crystal; symmetry; case; functional; result; measured
InGa6N7; R3m; -1% [1-100] uniaxial strain; DFT-r2SCAN; calculated E_g^dir 1.017 eV; -
Mg4InGaNb2N8; Pm; -; DFT-HSE06; calculated E_g^dir 4.116 eV; -
cubic MgO2; -; biaxial ε_∥ = -2%, (001) plane; M11; calculated E_g^dir 12.41 eV; MgO2 (Pa-3): optical gap 4.41 eV (nanostructure, UV-Vis absorption)
Rb2LaScS4; P-3m1; -; DFT-r2SCAN; calculated E_g^dir 2.752 eV; -
N; P63/mmc; biaxial ε_∥ = -2%, (0001) plane; DD-r2SCANH; calculated E_g^dir 14.44 eV; N2 (Pa-3): optical gap 8.5 eV (film, 6 K, VUV absorption)
Lu2Se3; P-3m1; -; HSE12; "calculated E_g^dir 3.825 eV; total-energy difference E − E_R-3c 51.71 meV per atom"; -
SeOH2; Pca21; P = 4.5 GPa; r2SCAN+D3(BJ); calculated E_g^dir 2.247 eV; -
MgZnO2; C2/m; -2% uniaxial strain along [010]; HSEsol; calculated E_g^dir 4.244 eV; MgZnO2 (alloy, P63mc): band gap 4.5 eV (film)